Simulation summary

r2SCAN+rVV10 run on cubic HfO2(111) covered by orthorhombic SiS2(100) finished: interface separation energy = 0.166 J/m2, shortest interfacial contact distance = 3.18 Å, potential step due to the interface dipole = -0.170 eV
DFT-PBEsol run on MnPtGe in P-6m2, (11-20) surface, 4.2 Å film finished: average nearest-neighbor distance = 2.559 Å, extent of the slab's atomic coordinates along the surface normal = 2.537 Å, smallest interatomic separation = 2.495 Å
DFT-r2SCAN run on tetragonal ordered Ba0.8Ca0.2Zn in P4/mmm finished: electron occupation of the 5p subshell per barium atom = 6.0, centroid of the occupied Ba 5p PDOS (E_F = 0) = -14.09 eV, electron occupation of the 3d subshell per zinc atom = 10, centroid of the occupied Zn 3d PDOS (E_F = 0) = -7.21 eV
DFT-r2SCAN run on SrAg2GeSe2S2 in C2 finished: electron Fröhlich coupling constant = 1.13, polaron binding energy for electrons = 21 meV, polaron mass for electrons = 0.29 m_0, hole polaron coupling constant (Froehlich alpha) = 1.45, h⁺ polaron binding energy = 28 meV, hole-polaron mass m_pol = 0.52 m_0
DFT-r2SCAN run on hexagonal La4VOSe6 in P63mc finished: average electron effective mass = 4.50 m_0
DFT-r2SCAN run on trigonal Ba3Cu4P4 in P-3m1 finished: Im ε_inter at ħω = 0.5 eV = 25, Im ε_inter at ħω = 0.75 eV = 7.4, Im ε_inter at ħω = 1 eV = 8.3, Im ε_inter at ħω = 1.25 eV = 8.9, Im ε_inter at ħω = 1.5 eV = 14, Im ε_inter at ħω = 2 eV = 7.6
WC run on tetragonal La2Mn2O3Se2 in I4/mmm (remark: not the ground state) finished: near-Fermi-level density of states (DOS, window half-width ≈ 0.2 eV) = 0.433 states/eV per atom, spin polarization near E_F = -3.36 %, largest on-site spin moment = 3.928 μ_B [lab value: ordered moment = 4.5 μB (tetragonal layered, for Mn, neutron powder diffraction)]
DFT-HSE06 run on tetragonal Ca4Al4P4CN3 in I4mm (remark: doubtful: it includes the strain energy of another functional's geometry) finished: enthalpy of formation = -0.41 eV/atom
DFT-r2SCAN run on LaY3Ag2 in P4/mmm finished: elastic stiffness C11 = 78.5 GPa, elastic stiffness C12 = 36.5 GPa, elastic stiffness C13 = 34.8 GPa, elastic stiffness C33 = 62.8 GPa, elastic stiffness C44 = 30.2 GPa, elastic stiffness C66 = 22.6 GPa
WC run on trigonal GeSi3C3Sn in P3m1, uniaxial [0001] strain of -3% finished: near-Fermi-level density of states (DOS, window half-width ≈ 0.4 eV) = 0.108 states/eV per atom
DFT-PBEsol run on cubic LiCu2F4 in Fd-3m finished: cell volume per atom = 11.2 Å3/atom
DFT-r2SCAN run on Sr4Ag in Fdd2 finished: cohesion energy = 2.09 eV/atom, ρ = 3.07 g/cc